Computed values

* C<sub>26</sub>H<sub>22</sub>N<sub>2</sub>O<sub>10</sub>S<sub>2</sub> (P-1, no. 2): DFT-HSE06 calculated E<sub>g</sub>^dir 3.37 eV, calculated E<sub>g</sub> (with SOC) 3.32 eV
* Rb7Li5Cd3Mn2Fe2Se14 (Cm): DFT-HSE06 calculated E<sub>g</sub>^dir 1.87 eV
* La<sub>2</sub>O<sub>6</sub>PuRb<sub>2</sub> (C2/m, no. 12): DFT-HSE06 calculated E<sub>g</sub>^dir 3.25 eV
* NaPrGeS4 (P21/m): DFT-r2SCAN (remark: 4f levels left out) calculated E<sub>g</sub>^dir 2.47 eV
* BMg<sub>2</sub>N<sub>3</sub>Zn (P6<sub>3</sub>/mmc, no. 194): DFT-HSE06 calculated E<sub>g</sub>^dir 2.08 eV, calculated E<sub>g</sub> (with SOC) 2.06 eV
* NbO<sub>4</sub>Zr (C2/m, no. 12): DFT-HSE06 calculated E<sub>g</sub>^dir 1.71 eV, mass density 5.85 g/cm^3
* CHf<sub>2</sub>N<sub>4</sub> (P-3m1, no. 164): DFT-HSE06 calculated E<sub>g</sub>^dir 3.87 eV, calculated E<sub>g</sub> (with SOC) 3.53 eV, calculated direct band gap with SOC 3.85 eV
* TlBa2YCu2O7 (P4/mmm): DFT-r2SCAN calculated E<sub>g</sub>^dir 0.86 eV, calculated E<sub>g</sub> (with SOC) 0.39 eV
* C6H7N3O (C2/c): DFT-HSE06 calculated E<sub>g</sub>^dir 3.72 eV, calculated E<sub>g</sub> (with SOC) 3.63 eV
* AuF<sub>2</sub>Sb (I4/mcm, no. 140): r2SCAN+rVV10 calculated E<sub>g</sub>^dir 0.91 eV
* C<sub>14</sub>H<sub>14</sub>F<sub>2</sub>N<sub>2</sub>NiO<sub>10</sub>S<sub>2</sub> (P-1, no. 2): DFT-HSE06 calculated E<sub>g</sub>^dir 4.40 eV
* PbSn<sub>3</sub>Te<sub>4</sub> (Pm-3m, no. 221): r2SCAN+rVV10 calculated E<sub>g</sub>^dir 0.08 eV, calculated E<sub>g</sub> (with SOC) 0.00 eV
* La<sub>2</sub>MoO<sub>6</sub> (I4<sub>1</sub>/acd, no. 142): DFT-HSE06 calculated E<sub>g</sub>^dir 4.06 eV; vs measured: optical gap 3.65 eV (at an unstated temperature, by reflection spectroscopy, on a powder)
* Fe<sub>4</sub>Mg<sub>3</sub>O<sub>24</sub>V<sub>6</sub> (P-1, no. 2): DFT-HSE06 calculated E<sub>g</sub>^dir 3.71 eV
* F<sub>6</sub>SrU (Fm-3m, no. 225): DFT-HSE06 calculated E<sub>g</sub>^dir 3.62 eV
* Co<sub>7</sub>H<sub>4</sub>O<sub>24</sub>P<sub>6</sub> (P-1, no. 2): DFT-HSE06 calculated E<sub>g</sub>^dir 4.51 eV